Computed values

r²SCAN+U predicts that Cu1 F6 H2 Mn1 (No. 14) has a bulk modulus B_0 of 20 GPa.
PBEsol gives B2PSb (R3m) (+2% biaxial strain in the (0001) plane) a bulk modulus B_0 of 112 GPa.
PBE gives ZrNiGa (P-62m) a bulk modulus B_0 of 142 GPa.
PBEsol gives layered LiCoO2 (R-3m) a bulk modulus B_0 of 160 GPa. In the lab, LiCoO2 (R-3m) shows a bulk modulus of 149 GPa (powder, high-pressure X-ray diffraction).
r2SCAN predicts that Pt1 Ru1 Si2 Ti1 (No. 119) has a bulk modulus B_0 of 199 GPa.
PBE predicts that RhPd3Pt2Si3 (Amm2) has a bulk modulus B_0 of 192 GPa.
PET-OMAD-S (machine-learned potential) predicts that zinc monoxide (No. 216) (under 3 GPa) has a bulk modulus B_0 of 156 GPa. Measurements on ZnO (P63mc) at ambient pressure find a bulk modulus of 141.4 GPa.
PBEsol gives WP (P-6m2) a bulk modulus B_0 of 259 GPa.
PBEsol gives N1 Ti1 W1 (No. 129) a bulk modulus B_0 of 257 GPa.
PBEsol gives Mg2 N2 Sr1 (No. 164) (+1.6% isotropic strain within the (0001) plane) a bulk modulus B_0 of 90 GPa.
PBEsol predicts that rock-salt magnesium monosulfide (No. 225) has a bulk modulus B_0 of 79 GPa. Experiment gives MgS (Fm-3m) a bulk modulus of 78.9 GPa.
PET-OMAD-S (machine-learned potential) predicts that Heusler NbRu2Al has a bulk modulus B_0 of 230 GPa.
PET-OMAD-S (machine-learned potential) gives cadmium(II) telluride (No. 36) a bulk modulus B_0 of 40 GPa. In experiments on CdTe (zincblende, F-43m), the bulk modulus is 42 GPa.
r2SCAN predicts that Ta1 W3 (No. 131) has a bulk modulus B_0 of 285 GPa.
PBEsol predicts that Mg1 O2 Zn1 (No. 156) has a bulk modulus B_0 of 132 GPa.
PBEsol gives delafossite LaCuO2 (No. 166) a bulk modulus B_0 of 110 GPa. When it is measured, the bulk modulus is 154 GPa (delafossite, rhombohedral, powder, high-pressure XRD).
r²SCAN+U gives Cs1 O8 S2 V1 (No. 147) a bulk modulus B_0 of 30 GPa.
PBEsol gives ε-TiH2 (I4/mmm) a bulk modulus B_0 of 151 GPa. When it is measured, the bulk modulus is 146 GPa (powder, synchrotron X-ray diffraction in a diamond anvil cell to 34 GPa).
PET-OMAD-S (machine-learned potential) predicts that Cd1 Se2 Sn1 (No. 166) has a bulk modulus B_0 of 59 GPa.
rev-vdW-DF2 predicts that Al1 As1 B1 N1 (No. 160) has a bulk modulus B_0 of 148 GPa.
PBEsol predicts that Cd3 S4 Sn1 (No. 123) has a bulk modulus B_0 of 76 GPa.
PBEsol gives CuRhO2 (C2/m) a bulk modulus B_0 of 187 GPa.
r²SCAN+rVV10 gives K1 Pb2 Rb1 S3 (No. 2) a bulk modulus B_0 of 20 GPa.
PET-MAD-S 1.6 (machine-learned potential) predicts that Mo1 N5 Ti4 (No. 12) has a bulk modulus B_0 of 275 GPa.